Computed values

K2Na2AcO4 [C2/m]; r2SCAN; total magnetic moment per atom 0.11 Bohr magnetons per atom
CsPa3O2N4 [P21/c]; r2SCAN+rVV10; total magnetic moment per atom 0.00 Bohr magnetons per atom
NaB7N7(H2PO2) [P-1]; r2SCAN+rVV10; total magnetic moment per atom 0.00 Bohr magnetons per atom
cubic MnZrF6, +0.5% biaxial strain parallel to (001); PBEsol; total magnetic moment per atom 0.62 Bohr magnetons per atom
Co2MnGa [P4/mmm], started as P4/mmm (form 1); r2SCAN; total magnetic moment per atom 1.27 Bohr magnetons per atom [lab value: Co2MnGa (L21 full Heusler (Cu2MnAl type), Fm-3m): saturation moment per atom = 1.012 μB (magnetometry)]
Pd2SeS [P42]; r2SCAN+rVV10; total magnetic moment per atom 0.00 Bohr magnetons per atom
Ba5Ga2Sn [I4/mcm]; r2SCAN; total magnetic moment per atom 0.21 Bohr magnetons per atom
eskolaite (Cr2O3); r2SCAN+U; total magnetic moment per atom 0.00 Bohr magnetons per atom